Simulation summary

At the r²SCAN+rVV10 level, TlIn2NpCl6 (space group C2/m) shows a magnetization M of 0.0 μB/atom. At the r²SCAN level, KMo3Se3 (space group P63/m) shows a magnetization M of 0.0 μB/atom. According to LDA, MnZn4 (space group Im-3m) (remark: not the ground state) has a magnetization M of 0.0 μB/atom. At the r²SCAN+rVV10 level, MgNi2Bi (space group P3) (remark: the magnetic order is undecided) shows a magnetization M of 0.2 μB/atom. According to PBEsol+SOC, Be5Fe (space group F-43m) (spins ferromagnetic) has a magnetization M of 0.2 μB/atom. According to r²SCAN, Sc2ZrGa2 (space group P4/mbm) has a magnetization M of 0.4 μB/atom. According to r²SCAN, Ni2AlO4 (space group P4332) has a magnetization M of 0.4 μB/atom. At the revPBE+D3 level, delafossite cuprous chromite (remark: in its own antiferromagnetic order) shows a magnetization M of 0.0 μB/atom. At the r²SCAN level, GaCr3S5 (space group P1) shows a magnetization M of 0.3 μB/atom. According to r²SCAN+U+rVV10, CsRb2VCl6 (space group P21/m) has a magnetization M of 0.0 μB/atom. At the HSE06 level, LuPaO4 (space group P4/mmm) shows a magnetization M of 0.0 μB/atom. At the r²SCAN+U level, murdochite-type Ni6MnO8 (space group Fm-3m) (remark: the magnetic order is undecided) shows a magnetization M of 0.2 μB/atom. According to r²SCAN+rVV10, CuSe6Br2 (space group P-1) has a magnetization M of 0.0 μB/atom. According to PBEsol, LuTi2Mn3 (space group P4/mmm) has a magnetization M of 0.6 μB/atom. At the r²SCAN+U level, NaCrVO5 (space group C2/c) shows a magnetization M of 0.0 μB/atom. At the r²SCAN+U level, K3Np2O5F2 (space group Cmcm) shows a magnetization M of 0.1 μB/atom. At the HSE06+D3 level, Bi2PoSe2 (space group R-3m) shows a magnetization M of 0.0 μB/atom. At the r²SCAN+rVV10 level, Gd3O4 (space group Pnma) shows a magnetization M of 0.0 μB/atom. At the r²SCAN+U level, K4Fe3F12 (space group C2/m) shows a magnetization M of 0.3 μB/atom. When K4Fe3F12 (R-3m) is measured, the net moment is 0.285 μB/atom (at 10 K, by magnetisation and neutron diffraction, on a powder). According to r²SCAN+rVV10, C12H16Cu3N16O2 (space group C2/m) has a magnetization M of 0.0 μB/atom. At the WC level, SbRuO3 (space group Pm-3m) (remark: doubtful) shows a magnetization M of 0.2 μB/atom. At the r²SCAN+rVV10 level, Co3In2P4 (space group Pm) (remark: the magnetic order is undecided) shows a magnetization M of 0.0 μB/atom. At the r²SCAN level, Ba5Ga2Bi (space group I4/mcm) (remark: the magnetic order is undecided) shows a magnetization M of 0.3 μB/atom. At the r²SCAN level, α-magnesium hydride shows a magnetization M of 0.0 μB/atom. According to r²SCAN+rVV10, RbGdMnSe3 (space group Cmcm) has a magnetization M of 0.0 μB/atom. At the HSE06 level, MnCo2Sn3 (space group Cmmm) (-1% biaxial strain in the (100) plane) (remark: doubtful: it relaxed to a cell whose proportions differ from the given one's by over 8%) shows a magnetization M of 1.2 μB/atom. According to r²SCAN+rVV10, ScHf3N4 (space group Pm-3m) has a magnetization M of 0.0 μB/atom. According to HSE06, Cr3CoTe4Br4 (space group P1) has a magnetization M of 0.8 μB/atom. According to r²SCAN, Sr2YCu2GaO7 (space group Ima2) has a magnetization M of 0.0 μB/atom. At the r²SCAN level, HfMnGe (space group P-62m) shows a magnetization M of 0.9 μB/atom. At the r²SCAN level, BaAl2O4 (space group P1) shows a magnetization M of 0.0 μB/atom. At the r²SCAN level, Y2CoNi9 (space group Cmmm) shows a magnetization M of 0.4 μB/atom.